Simulation summary

AgCdInSe3 (Cm) | r2SCAN+rVV10 | constant-volume heat capacity at 50 K 68.4 J/(mol K) | constant-volume heat capacity at 100 K 112.2 J/(mol K) | constant-volume heat capacity at 200 K 138.0 J/(mol K) | constant-volume heat capacity at 298 K 144.0 J/(mol K) | constant-volume heat capacity at 600 K 148.2 J/(mol K) | constant-volume heat capacity at 1000 K 149.4 J/(mol K)
rhombohedral Pt<sub>2</sub>AuB (R-3m) | r2SCAN | energy above the convex hull 67 meV atom⁻¹ | cohesive energy E<sub>c</sub> 5.39 eV per atom | density of states at the Fermi energy 0.20 per eV per atom | unrenormalized Sommerfeld coefficient γ<sub>0</sub> 1.88 mJ/(mol K²) | density ρ 17.12 g/cc | formation energy per atom including spin-orbit coupling -0.117 eV per atom
amorphous W62Ta27Ni11 | r2SCAN (remark: a learned potential made the glass; some cells are partly ordered) | DOS at E<sub>F</sub> 0.76 per eV per atom | γ<sub>bare</sub> 2.2 ×10⁻⁴ k_B/K per atom
Zr3O3N2 (Cm) | r2SCAN | vibrational entropy at 50 K 6.4 J/(mol K) | vibrational entropy at 100 K 30.4 J/(mol K) | vibrational entropy at 200 K 89.6 J/(mol K) | vibrational entropy at 298 K 142.4 J/(mol K) | vibrational entropy at 600 K 260.8 J/(mol K) | vibrational entropy at 1000 K 357.6 J/(mol K)
AlBC (P-6m2) | r2SCAN | energy above the convex hull 146 meV atom⁻¹ | cohesive energy E<sub>c</sub> 5.84 eV per atom | density of states at the Fermi energy 0.11 per eV per atom | unrenormalized Sommerfeld coefficient γ<sub>0</sub> 0.78 mJ/(mol K²) | density ρ 2.88 g/cc
Hf5Cu3 (P4/mmm) | r2SCAN | energy above the convex hull 33 meV atom⁻¹ | cohesive energy E<sub>c</sub> 5.56 eV per atom | density of states at the Fermi energy 0.65 per eV per atom | unrenormalized Sommerfeld coefficient γ<sub>0</sub> 12.24 mJ/(mol K²) | density ρ 12.43 g/cc | formation energy per atom including spin-orbit coupling -0.131 eV per atom
trigonal Nb<sub>3</sub>VGa<sub>2</sub>C<sub>2</sub> (P3m1) | r2SCAN | energy above the convex hull 23 meV atom⁻¹ | cohesive energy E<sub>c</sub> 6.19 eV per atom | density of states at the Fermi energy 0.46 per eV per atom | unrenormalized Sommerfeld coefficient γ<sub>0</sub> 8.64 mJ/(mol K²) | density ρ 7.41 g/cc
orthorhombic hafnium germanate (HfGeO<sub>4</sub>) (Pmmm) | PBEsol | lowest zone-centre optic mode frequency (negative when imaginary) 65.07 cm^-1 | orientation-averaged linear thermal expansion coefficient α<sub>L</sub>(300 K) 3.805 ppm/°C | macroscopic Grüneisen parameter at 300 K 0.870 | isobaric heat capacity at 300 K 113.46 J/(mol K) | S_298.15 115.02 J/(mol K)
tetragonal Hf<sub>2</sub>ZrGeO<sub>8</sub> (I-42m) | a learned potential, harmonic, at constant volume, on a structure that the potential relaxed and DFT didn't | harmonic heat capacity at 298 K by a learned potential 216 J/(mol K)
tetragonal BaMg<sub>2</sub>P<sub>2</sub> (I4/mmm) | PET-OMAD-S (machine-learned potential) | lowest zone-centre optic mode frequency (negative when imaginary) 62.64 cm^-1 | orientation-averaged linear thermal expansion coefficient α<sub>L</sub>(300 K) 17.24 ppm/°C | linear thermal expansion coefficient perpendicular to the c axis at 300 K 5.793 ppm/°C | linear thermal expansion coefficient parallel to the c axis at 300 K 40.14 ppm/°C | macroscopic Grüneisen parameter at 300 K 1.474 | isobaric heat capacity at 300 K 116.10 J/(mol K)
scheelite-type BaMoO4 (I41/a) | PET-OMAD-S (machine-learned potential) | lowest zone-centre optic mode frequency (negative when imaginary) 73.72 cm^-1 | orientation-averaged linear thermal expansion coefficient α<sub>L</sub>(300 K) 14.01 ppm/°C | macroscopic Grüneisen parameter at 300 K 1.266 | isobaric heat capacity at 300 K 119.16 J/(mol K) | S_298.15 153.78 J/(mol K) [measured: linear thermal expansion coefficient = 8.53 10⁻⁶/K (powder, 298 to 1273 K, high-temperature X-ray diffraction), heat capacity = 114.7 J/(mol K) (298 K), standard entropy = 152.6 J/(mol K) (298.15 K, authors' earlier low-temperature heat capacity)]
monoclinic K<sub>2</sub>Cu<sub>2</sub>GeS<sub>4</sub> (P2/c) | r2SCAN | constant-volume heat capacity at 50 K 80.1 J/(mol K) | constant-volume heat capacity at 100 K 143.1 J/(mol K) | constant-volume heat capacity at 200 K 193.5 J/(mol K) | constant-volume heat capacity at 298 K 208.8 J/(mol K) | constant-volume heat capacity at 600 K 220.5 J/(mol K) | constant-volume heat capacity at 1000 K 223.2 J/(mol K)